At the r2SCAN+rVV10 with HSE06 band edges level, antisite Zn on the Se sublattice (ZnSe) in ordered Mg$_{0.5}$Zn$_{0.5}$Se [I$\bar{4}$2d] (remark: further charges may be stable) shows an E(2+/4+) - E$_{VBM}$ of 0.14 eV, an E$_{CBM}$ - E(2+/4+) of 2.92 eV, an E(1+/2+) - E$_{VBM}$ of 1.55 eV, an E$_{CBM}$ - E(1+/2+) of 1.51 eV, an E(0/1+) - E$_{VBM}$ of 1.72 eV and an E$_{CBM}$ - E(0/1+) of 1.34 eV. At the DFT (r2SCAN) level, Ga$_{2}$GeY [P4/mmm] shows a heat of formation of -0.49 eV per atom. At the r2SCAN+U level, Mg$_{2}$MnO$_{8}$P$_{2}$ [P2$_{1}$/c] (temp. 600 K) shows a phonon frequency below which 50% of the heat is carried for a grain size of 100 nm of 76 cm^-1 and a phonon frequency below which 90% of the heat is carried for a grain size of 100 nm of 231 cm^-1. At the DFT (r2SCAN) level, stannite Cu2HgSnTe4 shows a density ρ of 6.57 g/cm³, a cohesive energy of 2.76 eV per atom and an electronic density of states at the Fermi level N(E$_{F}$) of 0.03 per eV per atom. Experiment gives it a density of 6.7539 g/cm³ (tetragonal, calculated from lattice parameters, X-ray diffraction). According to DD-RSH-CAM, a H interstitial defect (H$_{i}$) in BiMg$_{2}$O$_{6}$P [Pnma] has an E(1-/1+) - E$_{VBM}$ of 4.91 eV and an E$_{CBM}$ - E(1-/1+) of 1.65 eV. According to DFT (r2SCAN), CuLa$_{2}$Zn$_{3}$ [Pmm2] has a ħω_p (intraband, unscreened) of 3.79 eV, a minimum Drude plasma frequency over polarization directions of 3.56 eV, a lowest-energy plasmon of 12.17 eV, a −Re(ε)/Im(ε) at a wavelength of 633 nm of 0.72, a solar absorptance of an opaque sample of 33 % and a VLT (10 nm film) of 32 %. At the r2SCAN+U level, O$_{8}$Si$_{2}$V$_{3}$ [Pc] shows a heat of formation of -2.73 eV per atom. According to DFT (r2SCAN), N vacancy in wurtzite AlN [P63mc] has an E(2+/3+) - E$_{VBM}$ of 0.17 eV, an E(1+/2+) - E$_{VBM}$ of 0.42 eV, an E(0/1+) - E$_{VBM}$ of 3.60 eV, an E(1-/0) - E$_{VBM}$ of 4.28 eV and an E(2-/1-) - E$_{VBM}$ of 4.64 eV. According to r2SCAN+rVV10 with HSE06 band edges, InP(100)/GaAs(100), fit 2 has a VBO (InP relative to GaAs) of -0.44 eV. According to DFT (r2SCAN), CoY$_{3}$ [Pnma] has a main component V$_{zz}$ of the EFG tensor at Co of -4.43 ×10²¹ V/m², an EFG asymmetry parameter η at the Co site of 0.66, a magnitude of the Co quadrupole coupling constant of 44.9 MHz and a highest Co NQR frequency of 9.18 MHz. At the HSE06+D3 level, Co2VGa [Fm-3m] shows a heat of formation of -0.35 eV per atom. Experimentally, it has a formation enthalpy of -113.6 kJ/mol (powder, 298 K, high-temperature direct synthesis calorimetry). According to DFT (r2SCAN), NdBi2O4Br [P4/mmm] (at 300 K) has a κ-weighted median phonon group velocity for transport along the least conductive direction of 1.6 km s⁻¹ and a median τ of heat-carrying phonons along the direction of lowest κ of 52 ps. According to DFT (r2SCAN), AgSc$_{5}$ [P4/mmm] has an on-site magnetic moment m_Ag of 0.04 μB. According to hybrid DFT (HSE06), Ag$_{4}$As$_{6}$HgO$_{24}$PbZn$_{4}$ [C2] has a computed E$_{g}$^dir of 1.02 eV and a computed SOC-corrected band gap of 0.93 eV. At the r2SCAN with HSE06's shift level, amorphous Ge$_{44}$Te$_{32}$Se$_{24}$ (at.%) (remark: a learned potential made the glass) shows a n at 1550 nm of 4.071. According to r2SCAN+rVV10, Sc2Pt2SnTe [P-4m2] has a V/N of 21.4 Å³/atom. According to r2SCAN+U, perovskite O$_{3}$SmTi (temp. 300 K) has a third- to second-order force ratio F$_{3}$/F$_{2}$ in percent at classical thermal displacements of 14, a percentage of the inverse lifetime of heat-carrying phonons due to four-phonon collisions of 5 and a tunnelling contribution as a percentage of thermal conductivity of 8. At the DFT (r2SCAN) level, NiSc [Cmcm] shows a bulk elastic modulus of 101 GPa. At the DFT (r2SCAN) level, Ba2Au7Sb [P-4m2] shows a mean Bader atomic volume of barium of 25.9 Å3, a mean Bader atomic volume of gold of 24.4 Å3 and a mean Bader atomic volume of antimony of 25.5 Å3. At the r2SCAN+rVV10 level, ordered MoSe$_{0.5}$S$_{1.5}$ [P3m1] shows an ab-plane hole mass of 0.74 m_e and a c-axis hole mass m$_{h}$,c of 1.2 m_e. According to Stillinger-Weber (force field), ordered Cd$_{0.25}$Hg$_{0.75}$Te$_{0.75}$Se$_{0.25}$ [Cm] has a V/N of 32.3 Å³/atom. According to r2SCAN+rVV10, La7OsBr12 [R-3] has a density-of-states mass of conduction electrons of 1.2 m_e, a N$_{C}$ (300 K) of 3.4e+19 cm^-3, an energy separation to the next conduction band of the same spin of 0.19 eV, a ΔE from CBM to opposite-spin CBM of 0.17 eV, a m$_{h}$* of 1.6 m_e and a hole DOS mass m$_{dh}$ of 3.8 m_e. At the DFT (r2SCAN) level, MgSb2O6 [P42/mnm] (at 600 K) shows a median mean free path of heat-carrying phonons of 43 nm, a median heat-carrier speed of 4.0 km s⁻¹ and a median lifetime of heat-carrying phonons of 10 ps. At the r2SCAN+rVV10 with HSE06 band edges level, interstitial Ge (Ge$_{i}$) in germanium monoxide [Pca2$_{1}$] shows a zero-phonon line (ZPL) for hole capture at q = -1 of 1.79 eV, a relaxation energy for hole capture in charge state -1 of 0.65 eV, a luminescence band maximum for radiative capture of a hole by the defect with charge -1 of 1.14 eV and an emission FWHM at room temperature for hole capture in charge state -1 of 0.46 eV. According to DFT (r2SCAN), Y6TeO12 [R-3] (at 600 K) has a lattice thermal conductivity along the a axis of 3.1 W/(m K), a LTC along the b-axis of 3.1 W/(m K) and a c-axis lattice thermal conductivity of 3.8 W/(m K). According to r2SCAN+rVV10, trigonal Te [P3121] has an ab-plane effective electron mass of 0.087 m_e and an electron m* (∥ c) of 0.086 m_e. Experiment gives it an electron mass of 0.186 m_e (single crystal, in the basal plane, at photon energy 73.4 meV, nonparabolic band, cyclotron resonance) and an electron mass of 0.07 m_e (along c). At the SCAN+rVV10 level, chalcopyrite ZnSnAs2 [I-42d] shows a computed E$_{LUMO}$ − E$_{HOMO}$ of 0.070 eV. At the r2SCAN+rVV10 level, GaSnON [Pca21] (at 300 K) shows a median mean free path of heat-carrying phonons of 270 nm, a median heat-carrier speed of 2.7 km s⁻¹ and a median lifetime of heat-carrying phonons of 94 ps. According to DFT (r2SCAN), TlTi2(PO4)3 [R-3c] (at 300 K) has a c-axis lattice thermal conductivity of 2.3 W/(m K). At the r2SCAN+rVV10 level, Sb$_{2}$SrZr [R$\bar{3}$m] shows an imaginary part of the interband dielectric function at 3 eV of 11 and an imaginary part of the interband dielectric function at 5 eV of 8.0. At the hybrid DFT (HSE06) level, alpha-zirconium nitride chloride [Pmmn] shows a valence-band N$_{v}$*K* at the HSE06 level of 3.3, a smallest principal hole effective mass (HSE06) of 0.37 m_e, a HSE06 minimum direct VB1–VB2 splitting near the VBM of 1.00 eV, an assured hole complexity factor calculated with the HSE06 hybrid functional of 2.8 and an assured hole DOS mass m$_{dh}$ calculated with the HSE06 hybrid functional of 1.39 m_e. At the DFT (r2SCAN) level, Al$_{2}$Cu$_{4}$MgMn [I4$_{1}$/amd] shows a Mn 3d electron count per atom (filled states) of 5.6, a DOS-weighted average of E − E$_{F}$ over occupied Mn 3d states of -3.13 eV, a Cu 3d electron count per atom (filled states) of 9.8, a DOS-weighted average of E − E$_{F}$ over occupied Cu 3d states of -3.73 eV, an Al 3p electron count per atom (filled states) of 3.1 and a DOS-weighted average of E − E$_{F}$ over occupied Al 3p states of -3.57 eV.